Simulation summary

crystal & symmetry & system & theory & electronic heat capacity coefficient γ [mJ/(mol K²)] & experiment \\
\hline
NiSi & Pmmn & - & PBEsol+DMFT & 1.336 & NiSi (Pnma): Sommerfeld coefficient = 1.73 mJ/(mol K²) \\
RhIrSr2N2 & Pmmm & - & PBEsol+DMFT & 6.246 & - \\
NiRh8 & I4/mmm & under 4 GPa pressure & PBEsol+DMFT & 40.698 & - \\
Cd4Rh3Ru3Cr2 & Pmmm & - & PBEsol+DMFT & 45.86 & - \\
Pt3PdLa4Si4 & C2 & - & PBEsol+DMFT & 19.91 & - \\
GaTiBr6 & R-3 & - & PBEsol+DMFT & 8.784 & - \\
Zn4CoNb5 & P4/mmm & - & PBEsol+DMFT & 18.23 & - \\
Fe2SSe & P4mm & - & PBEsol+DMFT & 8.720 & - \\
Sn2PdNi2 & P3m1 & - & PBEsol+DMFT & 6.270 & - \\
V5Se4 & I4/m & - & PBEsol+DMFT & 21.249 & - \\
Ti2GaGe3 & Amm2 & +0.8% biaxial strain in the (001) plane & PBEsol+DMFT & 5.106 & - \\
Ta7VCr2Mn2 & I4mm & - & PBEsol+DMFT & 24.00 & - \\